compound  space group  case  theory  average volume per atom [Å3/atom]  lab value
monoclinic Dy5Se7  C2/m, monoclinic  -  r2SCAN+rVV10  25.4  -
rhombohedral ordered Cd0.5Hg0.5Se  R3m, rhombohedral  -  PBEsol  28.6  -
Ba6Ni5O15  R32  -  r2SCAN+U  13.9  -
orthorhombic ScPoI  Pmmn, orthorhombic  -  r2SCAN+rVV10  34.8  -
BiSc5Se4  Immm  -  r2SCAN  21.7  -
cubic germanium selenide  P213, cubic  -  r2SCAN  25.0  GeSe (Pnma): volume 22.57 Å³/atom (diffraction)
SnSeO  P31  +1% biaxial strain in the (0001) plane  r2SCAN  25.7  -
CsPdNpTe3  P21/m  -  r2SCAN+rVV10  36.3  -
tetragonal LiCa2Ga2N2H  I4/mmm, tetragonal  -  r2SCAN  14.6  -
cubic Pd7Cu  Fm-3m, cubic  -  r2SCAN  14.6  -
211 MAX phase Ta2AlC  -  at 10 GPa  r2SCAN  13.6  -
orthorhombic copper germanium sulfide  Cmc21, orthorhombic  -  r2SCAN  18.3  -
orthorhombic Sc2TaCo  Imm2, orthorhombic  +2% biaxial strain in the (010) plane  r2SCAN  18.7  -
rhombohedral Mo2SnC  R3m, rhombohedral  -  PBEsol  14.5  -
rock-salt niobium monocarbide  Fm-3m, cubic  -  PBEsol  11.0  volume 11.16 Å³/atom (diffraction)
monoclinic Ba2InGaO5  Cm, monoclinic  -0.5% biaxial strain in the (001) plane  SG4  15.8  -
FeH2Cl2  Cccm  -  r2SCAN+U+rVV10  18.9  -
monoclinic MnWSiS6  P21/m, monoclinic  -  r2SCAN+rVV10  19.7  -
monoclinic BaSi4O9  C2, monoclinic  -  HSE06  11.3  -
tetragonal Co2NbGe2  I4/mmm, tetragonal  -  HSE06  13.5  -
monoclinic SnNbO4  Cm, monoclinic  -  r2SCAN+rVV10  13.1  -
rhombohedral germanium telluride  -  -  RPBE  29.7  GeTe (Fm-3m): volume 27.27 Å³/atom (diffraction)
trigonal Rb3SrCr2Cl9  P-3m1, trigonal  -  r2SCAN+U+rVV10  27.4  -
Ba2OBr2  Ibam  -  r2SCAN+rVV10  30.9  -